Calculations on Rb2(NO2)Cl in Pmn2_1 with HSE06+D3 yield a computed band-gap energy of 4.6 eV. Calculations on RbKSe in P4/nmm with HSE06 hybrid DFT yield a computed band-gap energy of 2.8 eV. With DFT (PBE), we obtain for NbH in Fm-3m a computed band-gap energy of 0.0 eV. With DFT (PBE), we obtain for YFe2 in Fd-3m a computed band-gap energy of 0.0 eV. With PBEsol+D3(BJ), we obtain for ordered AlAs0.5P0.5 in P-4m2 (superlattice, 1/1 stacking) a computed band-gap energy of 1.1 eV. With GW (G₀W₀@PBE), we obtain for BN in P-6m2 ((0001) in-plane biaxial strain of +3%, no out-of-plane cell relaxation) a computed band-gap energy of 5.7 eV. As measured, unstrained BN (P-6m2) has an optical gap of 6.04 eV (deep-UV cryogenic micro-photoluminescence of the exciton). Calculations on AgCuSn in I4/mmm with r2SCAN meta-GGA yield a computed band-gap energy of 0.0 eV. With HSE06 hybrid DFT, we obtain for Cu4ZrTe4 in P-43m a computed band-gap energy of 2.0 eV. Calculations on ZnCdSeTe in Pmm2 with HSE06@PBE yield a computed band-gap energy of 1.4 eV. With HSE06@PBE, we obtain for cubic perovskite LaAlO3 (ε_biax = +2.4% in the (001) plane) a computed band-gap energy of 4.7 eV. As measured, unstrained LaAlO3 (perovskite, R-3c) has a band gap of 5.6 eV. Calculations on ordered Na0.25Li0.75Cl in Pm-3m with DFT (PBEsol) yield a computed band-gap energy of 5.8 eV. Calculations on MgAl2O4 spinel in Fd-3m (-4.5% biaxial strain in the (001) plane, other dimensions held) with DFT (PBEsol) yield a computed band-gap energy of 6.1 eV. With r²SCAN+U, we obtain for CaFe2TeF4 in R-3m a computed band-gap energy of 1.5 eV. Calculations on zinc-blende BeSe in F-43m (-2.4% uniaxial deformation along [110]) with GW (G₀W₀@PBE) yield a computed band-gap energy of 3.5 eV. Measurements on unstrained BeSe (adamantine, F-43m) find a band gap of 4.3 eV (300 K). With SCAN, we obtain for Hf2Ge in I4/mcm a computed band-gap energy of 0.0 eV. In experiments on it, the band gap is 0 eV (metallic, no gap). With DFT (PBEsol), we obtain for CuP2O6 in C2/c a computed band-gap energy of 1.1 eV. Calculations on KHo(CO3)2 in C2/c with HSE06 hybrid DFT (remark: 4f levels left out) yield a computed band-gap energy of 6.3 eV. Calculations on MgTiTeO6 in P42nm with HSE06 hybrid DFT yield a computed band-gap energy of 3.6 eV. With HSE06+D3, we obtain for K2BaGe2Te2O12 in P-3 a computed band-gap energy of 5.2 eV. With HSE06 hybrid DFT, we obtain for LaSeCl in Pnma a computed band-gap energy of 2.1 eV. Calculations on CaAs2O6 in P-31m with HSE06@PBE yield a computed band-gap energy of 5.4 eV. With HSE06 hybrid DFT, we obtain for Li2SnSe3 in Cc a computed band-gap energy of 2.2 eV. With DFT (PBE), we obtain for LiReIr2 in P-6m2 a computed band-gap energy of 0.0 eV. With DFT (PBEsol), we obtain for PbNb2O6 in R3 ((0001) in-plane biaxial strain of +1.5%, no out-of-plane cell relaxation) a computed band-gap energy of 2.6 eV. Calculations on NaLiAl2S4 in Pc with r2SCAN meta-GGA yield a computed band-gap energy of 4.5 eV. With HSE06 hybrid DFT, we obtain for InP (-1.5% axial strain along [111] at fixed cross-section) a computed band-gap energy of 1.3 eV. Experimentally, unstrained InP (zincblende, F-43m) has a band gap of 1.29 eV (300 K). With DD-r²SCANH with spin-orbit coupling, we obtain for K2SnAs2S6 in P-3 a computed band-gap energy of 2.4 eV. Experiment gives it a band gap of 1.89 eV (powder, diffuse reflectance). With HSE06 hybrid DFT, we obtain for CaGa2N2 in P-6m2 a computed band-gap energy of 2.2 eV. Calculations on AgPdO2 in P2/m with HSE06 hybrid DFT yield a computed band-gap energy of 1.2 eV. With HSE06 hybrid DFT, we obtain for Na5CuPoO2 in P4/mmm a computed band-gap energy of 2.2 eV. Calculations on RaSiN2 in Cmce with HSE06 hybrid DFT yield a computed band-gap energy of 3.8 eV. Calculations on ordered Mg0.5Hg0.5S in P-4m2 (ε_biax = +1% in the (001) plane) with GW (G₀W₀@PBE) yield a computed band-gap energy of 2.0 eV.